With r2SCAN+rVV10, we obtain for Au2SeS (space group Cm) (at T = 300 K) a median free path ℓ of the phonons that carry heat of 40 nm, a median v_g of heat-carrying phonons of 1.5 km/s and a median lifetime of the phonons responsible for heat conduction of 30 ps. With rSCAN, we obtain for Hg2AlBiO6 (space group R3) a calculated band gap of 0.26 eV. With r2SCAN+U+rVV10, we obtain for CaInVCl6 (space group P312) a hole eff. mass (ab plane) of 1.4 m_0 and an effective mass of holes in the c direction of 0.70 m_0. Calculations on BaMgPtO3 (space group C2/m) with vdW-DF2 (remark: doubtful) yield an average electron effective mass of 0.46 m_0. With r2SCAN+U shifted to the HSE06 gap, we obtain for CaCoCmO4 (space group I4mm) a calculated E_onset − E_g of 0.33 eV, a threshold energy for direct absorption of 10 per micrometer of 3.47 eV, a linear absorption coefficient (direct transitions, 589 nm) of 0.00 per μm and an ideal solar conversion efficiency of a 0.5 micron thick PV cell without phonon-assisted absorption of 5.3 %. Calculations on BaMg5As4 (space group P-3m1) with r2SCAN yield a D_calc of 3.88 g/cm³, an energy relative to the most stable decomposition products of 27 meV/atom and a cohesive energy of 3.15 eV/atom. Calculations on a neutral vacant Ge site in Ge3TeSe2 (space group P3m1) (germanium-rich environment) with r2SCAN+rVV10 yield a formation energy E_f of -0.16 eV. Calculations on Nb2PtAl3 (space group Cmmm) with r2SCAN yield a lattice constant a of 3.634 Å, a b-axis lattice constant of 12.27 Å, a lattice constant c of 4.279 Å, a D_calc of 8.041 g/cm³, a mean nearest-neighbour distance of 2.708 Å and a minimum first-shell distance around Pt of 2.687 Å. Calculations on InSiP (space group R3m) with PET-OMat-S (machine-learned potential) yield a ΔE_f of -0.10 eV/atom. Calculations on RbTl(CO3)2 (space group C2/c) with r2SCAN yield an energy above the hull (EAH) of 0.0 meV/atom, a cohesive energy of 4.94 eV/atom, a D_calc of 4.88 g/cm³ and an E_form (SOC) of -1.421 eV/atom. Calculations on Li2GeVO5 (space group P4/nmm) with r2SCAN+U yield an O 2p orbital occupancy per atom of 5.0 and an occupied O 2p band centre relative to the VBM of -3.85 eV. With r2SCAN, we obtain for MgRu2Ge2 (space group P4/mbm) an imaginary part of the interband dielectric function at 0.5 eV of 38, an imaginary part of the interband dielectric function at 0.75 eV of 27, an imaginary part of the interband dielectric function at 1 eV of 26, an imaginary part of the interband dielectric function at 1.25 eV of 26, an imaginary part of the interband dielectric function at 1.5 eV of 18 and an imaginary part of the interband dielectric function at 2 eV of 13. Calculations on Ta3Al5 (space group Cmmm) with r2SCAN yield an imaginary part of the interband dielectric function at 3 eV of 17 and an imaginary part of the interband dielectric function at 5 eV of 11. With r2SCAN, we obtain for Nd3Co13B2 (space group P6/mmm) an atomic volume of 13.3 Å^3/atom. Experimentally, it has a volume of 13.35 Å³/atom (diffraction). Calculations on AcPdSb (space group P63/mmc) with r2SCAN+rVV10 yield a DOS at the Fermi level of 0.13 per eV per atom. With r2SCAN+U and HSE06, we obtain for Sr2MnSn2O8 (space group C2/m) a total (electronic + ionic) dielectric constant of 10.2.